{"formula": "ordered BaTe0.25S0.75", "sg": "Cmmm", "case": "at 300 K", "xc": "r2SCAN+rVV10", "phonon thermal conductivity [W m⁻¹ K⁻¹]": 2.9, "lattice thermal conductivity κ_pure of isotopically pure material [W m⁻¹ K⁻¹]": 2.9, "κ_L at 100 nm grain size [W m⁻¹ K⁻¹]": 1.7, "lattice contribution to the thermal diffusivity [mm²/s]": 2.5, "C_V per unit volume [MJ/(m³ K)]": 1.14, "heat-capacity-weighted mean anharmonic linewidth relative to frequency (%)": 3.4}
{"formula": "ScGaO3", "sg": "P63cm", "case": "at 600 K", "xc": "r2SCAN meta-GGA", "lattice thermal conductivity (κ_l) along [100] [W m⁻¹ K⁻¹]": 6.3, "lattice thermal conductivity along [010] [W m⁻¹ K⁻¹]": 6.3, "c-axis phonon thermal conductivity k_ph [W m⁻¹ K⁻¹]": 6.5}
{"formula": "ordered Sn0.25Ge0.75S", "sg": "Pm", "case": "at 600 K", "xc": "r2SCAN+rVV10", "phonon thermal conductivity [W m⁻¹ K⁻¹]": 1.8, "lattice thermal conductivity κ_pure of isotopically pure material [W m⁻¹ K⁻¹]": 1.8, "κ_L at 100 nm grain size [W m⁻¹ K⁻¹]": 1.5, "lattice contribution to the thermal diffusivity [mm²/s]": 0.96, "C_V per unit volume [MJ/(m³ K)]": 1.86, "heat-capacity-weighted mean anharmonic linewidth relative to frequency (%)": 3.5}
{"formula": "PrHo3S6", "sg": "P21/m", "case": "at 300 K", "xc": "r2SCAN meta-GGA", "lattice thermal conductivity (κ_l) along [100] [W m⁻¹ K⁻¹]": 2.6, "lattice thermal conductivity along [010] [W m⁻¹ K⁻¹]": 4.5, "c-axis phonon thermal conductivity k_ph [W m⁻¹ K⁻¹]": 3.5}
{"formula": "ZnCoO3", "sg": "C2/c", "case": "at 600 K", "xc": "r2SCAN+U", "phonon thermal conductivity [W m⁻¹ K⁻¹]": 5.0, "lattice thermal conductivity κ_pure of isotopically pure material [W m⁻¹ K⁻¹]": 5.0, "κ_L at 100 nm grain size [W m⁻¹ K⁻¹]": 3.4, "lattice contribution to the thermal diffusivity [mm²/s]": 1.3, "C_V per unit volume [MJ/(m³ K)]": 3.79, "heat-capacity-weighted mean anharmonic linewidth relative to frequency (%)": 2.9}
{"formula": "NiSb2F12", "sg": "P-1", "case": "at 300 K", "xc": "r2SCAN+U+rVV10", "phonon thermal conductivity [W m⁻¹ K⁻¹]": 1.9, "lattice thermal conductivity κ_pure of isotopically pure material [W m⁻¹ K⁻¹]": 1.9, "κ_L at 100 nm grain size [W m⁻¹ K⁻¹]": 1.6, "lattice contribution to the thermal diffusivity [mm²/s]": 0.71, "C_V per unit volume [MJ/(m³ K)]": 2.65, "heat-capacity-weighted mean anharmonic linewidth relative to frequency (%)": 2.8}
{"formula": "TbMoB4", "sg": "Pbam", "case": "at 600 K", "xc": "r2SCAN meta-GGA", "phonon thermal conductivity [W m⁻¹ K⁻¹]": 13, "lattice thermal conductivity κ_pure of isotopically pure material [W m⁻¹ K⁻¹]": 14, "κ_L at 100 nm grain size [W m⁻¹ K⁻¹]": 7.0, "lattice contribution to the thermal diffusivity [mm²/s]": 3.8, "C_V per unit volume [MJ/(m³ K)]": 3.45, "heat-capacity-weighted mean anharmonic linewidth relative to frequency (%)": 1.0}
{"formula": "Ca2MnWO6", "sg": "R3", "case": "at 600 K", "xc": "r2SCAN+U", "phonon thermal conductivity [W m⁻¹ K⁻¹]": 2.2, "lattice thermal conductivity κ_pure of isotopically pure material [W m⁻¹ K⁻¹]": 2.2, "κ_L at 100 nm grain size [W m⁻¹ K⁻¹]": 1.9, "lattice contribution to the thermal diffusivity [mm²/s]": 0.71, "C_V per unit volume [MJ/(m³ K)]": 3.13, "heat-capacity-weighted mean anharmonic linewidth relative to frequency (%)": 7.3}
{"formula": "Cu2NiO4", "sg": "C2/c", "case": "at 300 K", "xc": "r2SCAN+U", "lattice thermal conductivity (κ_l) along [100] [W m⁻¹ K⁻¹]": 7.3, "lattice thermal conductivity along [010] [W m⁻¹ K⁻¹]": 8.8, "c-axis phonon thermal conductivity k_ph [W m⁻¹ K⁻¹]": 7.5}
{"formula": "CaSn(BO3)2", "sg": "R-3", "case": "at 300 K", "xc": "r2SCAN meta-GGA", "phonon thermal conductivity [W m⁻¹ K⁻¹]": 11, "lattice thermal conductivity κ_pure of isotopically pure material [W m⁻¹ K⁻¹]": 12, "κ_L at 100 nm grain size [W m⁻¹ K⁻¹]": 6.8, "lattice contribution to the thermal diffusivity [mm²/s]": 4.7, "C_V per unit volume [MJ/(m³ K)]": 2.37, "heat-capacity-weighted mean anharmonic linewidth relative to frequency (%)": 1.2}
{"formula": "double perovskite Ba2ScTaO6", "sg": "Fm-3m", "case": "at 300 K", "xc": "r2SCAN meta-GGA", "phonon thermal conductivity [W m⁻¹ K⁻¹]": 7.5, "lattice thermal conductivity κ_pure of isotopically pure material [W m⁻¹ K⁻¹]": 7.6, "κ_L at 100 nm grain size [W m⁻¹ K⁻¹]": 5.3, "lattice contribution to the thermal diffusivity [mm²/s]": 3.1, "C_V per unit volume [MJ/(m³ K)]": 2.43, "heat-capacity-weighted mean anharmonic linewidth relative to frequency (%)": 1.8}
{"formula": "GaSe", "sg": "P-6m2", "case": "at 300 K", "xc": "r2SCAN+rVV10", "phonon thermal conductivity [W m⁻¹ K⁻¹]": 18, "lattice thermal conductivity κ_pure of isotopically pure material [W m⁻¹ K⁻¹]": 19, "κ_L at 100 nm grain size [W m⁻¹ K⁻¹]": 7.9, "lattice contribution to the thermal diffusivity [mm²/s]": 11, "C_V per unit volume [MJ/(m³ K)]": 1.59, "heat-capacity-weighted mean anharmonic linewidth relative to frequency (%)": 0.70, "measured": "thermal conductivity = 2 W/(m K) (single crystal, along c, 300 K, read from curves of Guseinov & Rasulov 1966)"}
{"formula": "HfTi2Ni3PdAs4", "sg": "Pm", "case": "at 600 K", "xc": "r2SCAN meta-GGA", "remark": "metallic, and in good metals electrons carry most of the heat; the lattice part leaves out scattering by electrons, so may be too high", "lattice thermal conductivity (κ_l) along [100] [W m⁻¹ K⁻¹]": 1.7, "lattice thermal conductivity along [010] [W m⁻¹ K⁻¹]": 2.6, "c-axis phonon thermal conductivity k_ph [W m⁻¹ K⁻¹]": 2.3}
{"formula": "MgNiF6", "sg": "R-3", "case": "at 300 K", "xc": "r2SCAN+U", "lattice thermal conductivity (κ_l) along [100] [W m⁻¹ K⁻¹]": 9.4, "lattice thermal conductivity along [010] [W m⁻¹ K⁻¹]": 9.4, "c-axis phonon thermal conductivity k_ph [W m⁻¹ K⁻¹]": 13}
{"formula": "defect chalcopyrite HgGa2S4", "case": "at 600 K", "xc": "r2SCAN meta-GGA", "phonon thermal conductivity [W m⁻¹ K⁻¹]": 1.1, "lattice thermal conductivity κ_pure of isotopically pure material [W m⁻¹ K⁻¹]": 1.1, "κ_L at 100 nm grain size [W m⁻¹ K⁻¹]": 0.76, "lattice contribution to the thermal diffusivity [mm²/s]": 0.63, "C_V per unit volume [MJ/(m³ K)]": 1.76, "heat-capacity-weighted mean anharmonic linewidth relative to frequency (%)": 4.6}
{"formula": "NiSiSe3", "sg": "C2/m", "case": "at 600 K", "xc": "r2SCAN+rVV10", "lattice thermal conductivity (κ_l) along [100] [W m⁻¹ K⁻¹]": 0.51, "lattice thermal conductivity along [010] [W m⁻¹ K⁻¹]": 12, "c-axis phonon thermal conductivity k_ph [W m⁻¹ K⁻¹]": 0.58}